First-principles data

* Ba5TeS4 (C2/m, no. 12): r²SCAN+rVV10 Vzz at the Te nucleus 2.85 ×10²¹ V/m², EFG asymmetry parameter η at the Te site 0.50
* Ni2Pt2SnSi (P4mm, no. 99): r2SCAN meta-GGA DOS at the Fermi level 0.24 per eV per atom
* MgGa2Se2Te2 (C2, no. 5): r2SCAN meta-GGA (remark: doubtful) CBM effective mass 0.21 mₑ
* BaI2O6 (C2/c, no. 15), lanthanum dopant on a barium site (La_Ba), 1 of 4 replaced: HSE06 hybrid DFT computed maximum bandgap in the neighbourhood of the Fermi energy 4.506 eV, computed ε(lowest unoccupied) − ε(highest occupied) 0.000 eV
* tetragonal Sr2CoOsO6: r2SCAN meta-GGA enthalpy of formation -2.10 eV atom⁻¹
* Sr2IrTaO6 (Fm-3m, no. 225): r2SCAN meta-GGA nearest-neighbour bond length d(Ta–O) 1.97 Å, nearest-neighbour bond length d(Ir–O) 2.02 Å, nearest-neighbour bond length d(Sr–O) 2.82 Å
* Co2Sn3Pb (Pn-3m, no. 224): SCAN+rVV10 (remark: doubtful) mean density of states in a window of roughly ±0.4 eV centred on EF 0.695 states/eV per atom
* ZnGeN2 (P21/c, no. 14): r²SCAN shifted to the HSE06 gap n(0) 2.21, electronic part of the relative permittivity (εel) 4.90, 589 nm refractive index 2.29, Δn(λ → ∞) 0.026, 589 nm birefringence 0.023, Abbe coefficient 20; vs lab value: ZnGeN2 (alloy, P63mc): refractive index = 2.35 (film, at 632.8 nm, rutile prism coupling)
* sulvanite-type Cu3NbS4 (100) surface, half a plane of Cu termination above 2 S: r2SCAN meta-GGA outward relaxation of surface Cu atoms relative to the slab center -0.28 Å
* film of PbZrO3 (100) on HgCdTe2 (100) [zincblende (110)]: r²SCAN+rVV10 W_sep 0.34 J/m², shortest interfacial contact distance 2.22 Å, interfacial dipole -0.54 eV
* Rb4OBrCl (Cmcm, no. 63): r²SCAN+rVV10 number of 4p electrons per rubidium atom in filled states 6.0, occupied Rb 4p band center relative to the valence band maximum -11.95 eV, number of 2p electrons per oxygen atom in filled states 5.4, occupied O 2p band center relative to the valence band maximum -0.66 eV, number of 4p electrons per bromine atom in filled states 5.7, occupied Br 4p band center relative to the valence band maximum -4.26 eV
* LaY2BiTe2 (C2/m, no. 12): r2SCAN meta-GGA a-axis lattice constant 7.772 Å, unit-cell parameter b 13.45 Å, c 4.455 Å, mass density 6.796 g cm⁻³, average distance from each atom to its closest neighbor 3.125 Å, average distance from Y to its 6 nearest neighbors 3.140 Å
* Cr4Si (R-3m): r2SCAN meta-GGA net magnetic moment μ 0.00 μB/atom
* HfZr2TiO8 (C222), -3% biaxial strain in the (010) plane: DFT-LDA computed direct band gap 3.411 eV
* Co2Fe3 (C2/m, no. 12): DFT-LDA net magnetic moment μ 2.21 μB/atom
* Mg2Pt2In (Immm): r2SCAN meta-GGA absorptive part of the interband relative permittivity at 0.5 eV 60, absorptive part of the interband relative permittivity at 0.75 eV 29, absorptive part of the interband relative permittivity at 1 eV 12, absorptive part of the interband relative permittivity at 1.25 eV 7.1, absorptive part of the interband relative permittivity at 1.5 eV 4.7, absorptive part of the interband relative permittivity at 2 eV 4.8
* La3Ta2N5Se2 (110) surface (I4/mmm, no. 139), half a plane of N termination above La3Ta2NSe2, from the bulk band edges: HSE06 hybrid DFT surface IP 5.24 eV
* wurtzite AlSb (P63mc, no. 186), p-type carriers: r²SCAN with spin–orbit coupling (remark: The undoped crystal's own electrons and holes change the coefficient by 10 μV/K or more up to 10¹⁸ per cm³ at 900 K, and the second set's often at heavier doping and lower temperature too. Those values hang on the gap, and on giving electrons and holes the same relaxation time. r2SCAN usually makes a gap too narrow. HSE06 gives these bands a gap of 1.42 eV) S at carrier concentration 1e+18 cm⁻³ and T = 900 K 560 μV/K, S at carrier concentration 1e+19 cm⁻³ and T = 900 K 376 μV/K, S at carrier concentration 1e+20 cm⁻³ and T = 900 K 199 μV/K, S at carrier concentration 1e+21 cm⁻³ and T = 900 K 72 μV/K
* SrLa3MgAlO8 (Amm2, no. 38): r²SCAN shifted to the HSE06 gap direct absorption onset at α = 1 μm⁻¹ 5.16 eV, computed absorption edge offset above Eg 0.99 eV, direct absorption onset at α = 10 μm⁻¹ 6.09 eV, α_dir(589 nm) 0.00 per μm, ideal solar cell efficiency for a 0.5 μm thick absorber with direct absorption only 0.0 %
* LuFe2B2 (I4/mmm, no. 139): r²SCAN with spin–orbit coupling magnetic anisotropy constant K 3.78 MJ/m³, magnetic anisotropy energy (MAE) 0.65 meV per magnetic atom, magnetic anisotropy field HK 13 T, magnetic hardness parameter κ 3.07, theoretical maximum energy product 100 kJ/m³, total spin magnetisation (μ₀M_spin) 0.71 T
* Sc3Pd2Ga (P4/mmm): r2SCAN meta-GGA Vzz at the Ga nucleus -3.20 ×10²¹ V/m², EFG asymmetry parameter η at the Ga site 0.00, abs(CQ) for Ga 13.3 MHz, highest pure quadrupole resonance frequency of gallium 6.63 MHz
* HoNbO4 (C2/c), at 600 K: r2SCAN meta-GGA median free path ℓ of the phonons that carry heat 7.6 nm, κ-weighted median phonon speed 2.8 km/s, τ_median of heat-conducting phonons 2.3 ps
* amorphous Al–Si–Hf–O–N (29.9 at.% Al, 9.3 at.% Si, 2.9 at.% Hf, 35.3 at.% O and 22.6 at.% N): r2SCAN meta-GGA (remark: a learned potential made the glass) static dielectric constant 10.662
* SrAlGeH (P3m1, no. 156), under biaxial strain of -1% in the (10-10) plane: DFT (PBEsol) CBM effective mass 0.22 mₑ